compound  space group  system  method  remark  result  measured
ThSmN2Br  P3m1  temperature: 300  PBEsol  -  phonon thermal conductivity κ_ph in the best heat-conducting direction at 300 K (Boltzmann transport, PBEsol functional) 10.19 W m-1 K-1; average lattice thermal conductivity of the isotopically pure crystal at 300 K (BTE, PBEsol) 7.61 W m-1 K-1; four-phonon scattering fraction for heat-carrying phonons at 300 K (BTE, PBEsol) 12 %; Λ_50 (PBEsol phonon BTE, 300 K) 34.6 nm  -
Hf4CN2  I4/mmm  -  PET-MAD-S 1.6 (machine-learned potential)  -  elastic modulus C44 142.9 GPa; polycrystalline Poisson's ratio ν (Hill average) 0.193; polycrystalline longitudinal elastic wave velocity v_l 5.414 km/s; transverse sound velocity v_t of the polycrystalline aggregate 3.338 km/s; Debye temperature Θ_D from the average sound velocity 460.1 K  -
FeLiCs2F6  Fm-3m  -  r2SCAN+U  -  ρ 4.68 g/cm³; energy relative to the most stable decomposition products 40 meV per atom  -
sodium ditelluride  Pbam  -  r2SCAN+rVV10  -  ρ 4.43 g/cm³; energy relative to the most stable decomposition products 46 meV per atom; cohesive energy E_c 2.62 eV per atom  -
(001)-oriented zirconium titanate surface  P21  15.4 Å thick  r2SCAN  -  surface EA 1.37 eV  -
cubic boron nitride  -  uniaxial strain ∥ [001]: +3.6%  PBEsol  -  mean atomic volume 6.0 Å³/atom  unstrained BN (F-43m): volume 5.91 Å³/atom (diffraction)
ScY3Sb4  Pm-3m  -  PET-OMAD-S (machine-learned potential)  -  Voigt–Reuss–Hill shear modulus 34.36 GPa; isotropic Young's modulus in the Voigt–Reuss–Hill (VRH) scheme 86.84 GPa; Γ-point frequency of the computational cell's topmost phonon branch 179.6 cm-1; mixing energy relative to YSb and ScSb in the Fm-3m structure 23.88 meV per atom; polycrystalline Poisson's ratio ν (Hill average) 0.264; polycrystalline longitudinal elastic wave velocity v_l 4.229 km/s  -
ZnSbO2Cl  P4mm  -  HSE06  -  calculated E_g^dir 3.77 eV  -
Co5Pd  P-6m2  -  MEAM (force field)  -  mean atomic volume 11.8 Å³/atom  -
LuSI  R-3m  temperature: 300, carriers: holes, doping: 19  strained cells' stresses (r2SCAN+rVV10)  -  P-wave modulus (AMSET input) 43 GPa  -
Nb3HfB8  P6/mmm  -  PBEsol  -  bulk modulus K 293 GPa  -
MoMnKF6  F-43m  -  PBE  -  ρ 3.44 g/cm³; energy relative to the most stable decomposition products 56 meV per atom; cohesive energy E_c 4.42 eV per atom  -
NbVS4Br4  C2  -  r2SCAN+rVV10  -  ρ 4.17 g/cm³; energy relative to the most stable decomposition products 27 meV per atom; cohesive energy E_c 3.89 eV per atom  -
LaTh2NiSi  Amm2  -  r2SCAN  -  mean atomic volume 26.7 Å³/atom  -
alpha-aluminum fluoride  R-3c  (0001) biaxial strain, ε_∥ = +3%, ε_⊥ = 0  PET-OMat-S (machine-learned potential)  doubtful  elastic strain energy 3.060 meV per atom; ⟨σ_∥⟩ (tension positive) 2.692 GPa  -
MgPbGe2O6  C2/c  -  r2SCAN+rVV10  -  ρ 6.22 g/cm³; energy relative to the most stable decomposition products -1 meV per atom; cohesive energy E_c 5.06 eV per atom  -
Heusler GaNi2Sc  -  -  LDA  -  bulk modulus K 163 GPa  -
ZnLiRbO2  I-4m2  -  r2SCAN  -  mean atomic volume 14.0 Å³/atom  -
Pd5Cl14  C2/m  -  r2SCAN+rVV10  -  total magnetic moment per atom 0.00 μB per atom  -
Mo2WRu  Fm-3m  -  PET-OMAD-S (machine-learned potential)  -  bulk modulus K 279 GPa  -
Ga3Li  Pm-3m  -  PET-OMAD-S (machine-learned potential)  -  bulk modulus K 65 GPa  -
Ti2InNaO6  Pmc21  -  HSE06  -  total magnetic moment per atom 0.00 μB per atom  -
TaNiSr2O6  I4/m  -  r2SCAN+U  the magnetic order is undecided  maximum magnetic moment on an individual atom 1.24 μ_B; saturation magnetisation μ_0M_s 0.10 T; Fermi-level spin polarization magnitude 100 %; energy of the lowest non-ferromagnetic order relative to the ferromagnetic state 0.0 meV per magnetic atom  -
CdCu2O2  P41212  -  r2SCAN  -  ρ 6.74 g/cm³; energy relative to the most stable decomposition products 50 meV per atom; cohesive energy E_c 3.66 eV per atom  -